r²SCAN+rVV10 run on Cd2MgCs2Se4 [C2/m] finished: energy above hull = 47 meV/atom, cohesive energy = 3.04 eV/atom, density = 5.08 g/cm³
DFT-r2SCAN run on Al11Hf4Si [Pmmm] finished: interband ε2 (0.5 eV) = 38, interband ε2 (0.75 eV) = 27, interband ε2 (1 eV) = 30, interband ε2 (1.25 eV) = 28, interband ε2 (1.5 eV) = 32, interband ε2 (2 eV) = 31
r²SCAN + spin-orbit coupling run on Rb2LiAlBi2 [Ibam] (remark: The undoped crystal's own electrons and holes change the coefficient by 10 μV/K or more up to 10¹⁸ per cm³ at 600 K and up to 10¹⁹ at 900 K, and the second set's often at heavier doping and lower temperature too. Those values hang on the gap, and on giving electrons and holes the same relaxation time. r2SCAN usually makes a gap too narrow. HSE06 gives these bands a gap of 0.55 eV) finished: undoped Seebeck coefficient (a, 300 K) = -353 μV/K, undoped Seebeck coefficient (b, 900 K) = -402 μV/K
r²SCAN shifted to the HSE06 gap run on Fr2AgCuF6 [I4/mmm] finished: refractive index at long wavelengths = 2.13, electronic permittivity = 4.54, refractive index at 589 nm = 3.89, birefringence at long wavelengths = 0.291, birefringence at 589 nm = 2.726, onset of direct absorption at 1 per μm = 2.10 eV
first-order quasi-harmonic phonons in HSE06 (with r²SCAN's k-mesh correction) run on β-FeP4 [C2/c] finished: volume at 300 K with vibrations by HSE06 = 14.48 Å³ per atom, share of the positive part of the expansion at 300 K that modes with a negative Grüneisen parameter cancel, by HSE06 = 0.00 %; vs observed: volume = 14.55 Å³/atom (diffraction)
r²SCAN+rVV10 run on P2TeO6F2 [P-3] finished: elastic constant (C15) = -0.6 GPa
DFT-r2SCAN run on LaInGa [P3m1] (remark: metallic, and in good metals electrons carry most of the heat) finished: bulk over shear modulus = 1.37, longitudinal sound speed = 4.24 km/s, transverse sound speed = 2.58 km/s, mean sound speed = 2.85 km/s, Debye temperature = 283 K, minimum lattice thermal conductivity = 0.58 W/(m K)
derived from AMSET without the carriers' screening of phonons (r²SCAN's bands fitted to HSE06's, with spin-orbit coupling), and from the phonons' Boltzmann equation (r²SCAN) run on NbAu2CuTeSe3 [Cm], temperature: 300 finished: peak figure of merit with electrons at 600 K for the lattice scaled from 300 K = 1.31
DFT-PBEsol run on Li2HgHF6 [C2/m] finished: density of states within about 0.4 eV of the Fermi level = 0.229 states/eV per atom
DFT-r2SCAN run on Au2Ag2ZrMg2Sc [P-4m2] finished: absorption of a small sphere in water (400 to 700 nm) = 26 μm²/μm³, absorption of a small sphere in water (700 to 1350 nm) = 7.1 μm²/μm³
DFT (r²SCAN) run on BaMgFe4O8 [P-31m], start: r²SCAN finished: band gap of the r2SCAN run from which G0W0 starts = 2.84 eV
r²SCAN + spin-orbit coupling run on Co7Mn2Sc3 [R-3m] finished: spin magnetisation = 1.09 T
DFT-r2SCAN run on B3 calcium monotelluride finished: shear modulus = 4 GPa, Young's modulus = 12 GPa
DFT-HSE06 run on Mg2P2Se6 [R-3], substitutional Sb impurity at the Se site (SbSe) finished: transition level below conduction band (0/-1) = 1.52 eV
DFT-r2SCAN run on Nb4SrO6 [P4/mmm], temperature: 300 K finished: median free path (heat carriers) = 8.5 nm, median speed (heat carriers) = 2.8 km/s, median lifetime (heat carriers) = 3.4 ps
AM05 run on Al4AuSi [P4/mmm] finished: energy of formation = -0.15 eV/atom